Computed values

We ran r²SCAN+rVV10 on SnUIn2Te4 (No. 10) and found that its energy above the convex hull is 99 meV per atom, its atomization energy per atom is 3.61 eV per atom, its D(EF) is 0.44 per eV per atom, its unenhanced Sommerfeld coefficient γ is 8.32 mJ/(mol K²), its theoretical density is 6.87 g/cc and its ΔEf with SOC is -0.499 eV per atom.
We ran DFT (r2SCAN) on TaAg6F12 (No. 148) and found that its energy above the convex hull is 52 meV per atom, its atomization energy per atom is 3.79 eV per atom, its D(EF) is 0.35 per eV per atom, its unenhanced Sommerfeld coefficient γ is 15.8 mJ/(mol K²), its theoretical density is 5.81 g/cc and its ΔEf with SOC is -1.908 eV per atom.
When Ga4Mn (No. 229) (at a pressure of 8 GPa) is calculated with PBEsol+DMFT, the electronic heat capacity coefficient is 16.165 mJ/(mol K²). In experiments on Ga4Mn (Im-3m), the Sommerfeld coefficient is 9.15 mJ/(mol K²) (at low temperatures, by relaxation calorimetry, on several crystals glued together).
When CsCl-type InRh is calculated with PBEsol+DMFT, the electronic heat capacity coefficient is 4.468 mJ/(mol K²).
When AlY2LaO (No. 123) is calculated with DFT (r2SCAN), the energy above the convex hull is 58 meV per atom, the atomization energy per atom is 5.16 eV per atom, the D(EF) is 0.60 per eV per atom, the unenhanced Sommerfeld coefficient γ is 7.10 mJ/(mol K²) and the theoretical density is 5.27 g/cc.
We ran DFT (r2SCAN) on In3CuCa2 (No. 25) and found that its energy above the convex hull is 56 meV per atom, its atomization energy per atom is 2.98 eV per atom, its D(EF) is 0.33 per eV per atom, its unenhanced Sommerfeld coefficient γ is 4.68 mJ/(mol K²) and its theoretical density is 5.45 g/cc.
We ran r²SCAN+U on Mo2La5O12 (No. 1) and found that its constant-volume heat capacity at 50 K is 66 J/(mol K), its constant-volume heat capacity at 100 K is 175 J/(mol K), its constant-volume heat capacity at 200 K is 321 J/(mol K), its constant-volume heat capacity at 298 K is 388 J/(mol K), its constant-volume heat capacity at 600 K is 448 J/(mol K) and its constant-volume heat capacity at 1000 K is 464 J/(mol K).
When VPdK2S4 (No. 70) is calculated with r²SCAN+rVV10, the energy above the convex hull is 82 meV per atom, the atomization energy per atom is 4.02 eV per atom, the D(EF) is 0.54 per eV per atom, the unenhanced Sommerfeld coefficient γ is 10.24 mJ/(mol K²) and the theoretical density is 3.13 g/cc.
We ran r²SCAN+U on CrCaB3O7 (No. 67) and found that its S_vib at 50 K is 4 J/(mol K), its S_vib at 100 K is 22 J/(mol K), its S_vib at 200 K is 73 J/(mol K), its S_vib at 298 K is 130 J/(mol K), its S_vib at 600 K is 277 J/(mol K) and its S_vib at 1000 K is 413 J/(mol K).
We ran DFT (r2SCAN) on Li2O2 (P-6m2) and found that its S_vib at 50 K is 1.6 J/(mol K), its S_vib at 100 K is 9.2 J/(mol K), its S_vib at 200 K is 35.6 J/(mol K), its S_vib at 298 K is 61.2 J/(mol K), its S_vib at 600 K is 119.6 J/(mol K) and its S_vib at 1000 K is 167.6 J/(mol K). Measurements on Li2O2 (P63/mmc) find a standard entropy of 13.5 cal/(mol K) (298 K).
We ran DFT (r2SCAN) on Zr4ZnC2S (P-6m2) and found that its energy above the convex hull is 60 meV per atom, its atomization energy per atom is 6.37 eV per atom, its D(EF) is 0.56 per eV per atom, its unenhanced Sommerfeld coefficient γ is 10.48 mJ/(mol K²) and its theoretical density is 6.18 g/cc.
We ran DFT (r2SCAN) on PtRh2YB (No. 123) and found that its S_vib at 50 K is 17.5 J/(mol K), its S_vib at 100 K is 57.0 J/(mol K), its S_vib at 200 K is 118.5 J/(mol K), its S_vib at 298 K is 160.5 J/(mol K), its S_vib at 600 K is 241.5 J/(mol K) and its S_vib at 1000 K is 304.0 J/(mol K).
When Ta5HfB4 (No. 83) is calculated with DFT (r2SCAN), the energy above the convex hull is 67 meV per atom, the atomization energy per atom is 7.75 eV per atom, the D(EF) is 0.33 per eV per atom, the unenhanced Sommerfeld coefficient γ is 7.8 mJ/(mol K²), the theoretical density is 14.6 g/cc and the ΔEf with SOC is -0.660 eV per atom.
When Sn2O(C4O4)·H2O (C2/m) is calculated with r²SCAN+rVV10, the constant-volume heat capacity at 50 K is 55 J/(mol K), the constant-volume heat capacity at 100 K is 106 J/(mol K), the constant-volume heat capacity at 200 K is 165 J/(mol K), the constant-volume heat capacity at 298 K is 203 J/(mol K), the constant-volume heat capacity at 600 K is 272 J/(mol K) and the constant-volume heat capacity at 1000 K is 308 J/(mol K).
We ran r²SCAN, harmonic on Mn4KO8 (No. 8) (element: K) and found that its ratio of the frequencies just above and just below the lowest phonon gap in r2SCAN (1 for a gapless spectrum) is 1.03, its phonon zero-point energy computed with the r2SCAN functional is 74.2 meV per atom, its harmonic vibrational entropy at 298 K from r2SCAN is 211 J/(mol K), its K phonon band center from r2SCAN is 122 cm-1, its r²SCAN average force constant of potassium is 44 N/m and its single-axis r.m.s. atomic displacement √⟨u²⟩ of K at T = 0 K (r2SCAN meta-GGA) is 0.0669 Å.
When Ga2Cu5Ca (No. 71) is calculated with DFT (r2SCAN), the energy above the convex hull is 96 meV per atom, the atomization energy per atom is 3.53 eV per atom, the D(EF) is 0.39 per eV per atom, the unenhanced Sommerfeld coefficient γ is 7.28 mJ/(mol K²) and the theoretical density is 6.70 g/cc.